- HfZrCSi [P4/mmm]: PET-OMat-S (machine-learned potential) heat of formation -0.4 eV/atom
- ScAlN2 [P3m1], start: r²SCAN: G0W0@r²SCAN minimum direct G0W0 band gap (r2SCAN starting point) 4.87 eV, E_g,dir − E_g (G0W0 on r2SCAN) 0.41 eV
- ScFe2Ge2 [I4/mmm]: r2SCAN meta-GGA modulus of rigidity (G) 53 GPa, modulus of elasticity in tension 140 GPa
- InTeI [P3m1]: r2SCAN meta-GGA r2SCAN electronic dielectric constant 6.15
- Ce2SbN2 [I4/mmm]: DFT (PBE) magnetic moment 0.0 μB/atom
- Cs3NiO4 [P21/m], double counting: following, kelvin: 600: PBEsol+DMFT at 600 K minimum of the magnetic-ion character at the VBM and at the CBM (DMFT, 0 if gapless or if the gap is set by a wide band) 0.0 %
- SrRhIrAs2 [I-4m2]: PBEsol, harmonic softest optical mode frequency at q = 0 in GGA-PBEsol (negative if unstable) 94 cm^-1, highest Γ-point phonon frequency without LO-TO splitting (PBEsol) 255 cm^-1, PBEsol frequency of the softest cell-doubling mode (negative values denote imaginary modes) 23 cm^-1, highest phonon frequency calculated with PBEsol 255 cm^-1
- FePS [P2_1/c]: r²SCAN+rVV10 ρ 5.10 g/cm³, E_compound − E_competing phases 14 meV per atom, cohesive energy E_c 4.35 eV/atom; vs measured: density = 4.84 g/cm³ (arsenopyrite type, 298 K, X-ray density)
- BaFe2O4 [C2/c]: r2SCAN meta-GGA magnetic moment 0.0 μB/atom
- Tl4HgTe3 [Ibam]: r²SCAN+rVV10 ρ 8.98 g/cm³, E_compound − E_competing phases 8 meV per atom, cohesive energy E_c 2.50 eV/atom
- NbP [P-6m2]: DFT (PBEsol) (remark: without LO-TO splitting) maximum zone-center phonon frequency (no LO-TO splitting) 369 cm^-1; vs measured: NbP (I41md): highest zone-centre phonon = 391 cm⁻¹ (single crystal, Raman at room temperature)
- MgZnCdO3 [Cm]: r²SCAN+D3(BJ) V/N 13 Å^3/atom
- BaPdHg2 [Cmcm]: r2SCAN meta-GGA heat of formation -0.6 eV/atom
- CuInP2Se6 [P-31c]: HSE06 hybrid DFT calculated minimum direct band gap 1.27 eV
- rock-salt ScBi [Fm-3m]: r²SCAN+rVV10 ρ 7.88 g/cm³, cohesive energy E_c 4.24 eV/atom, N(E_F) 0.16 per eV per atom
- In2ZrCl6 [Fm-3m]: DFT (PBE) V/N 30 Å^3/atom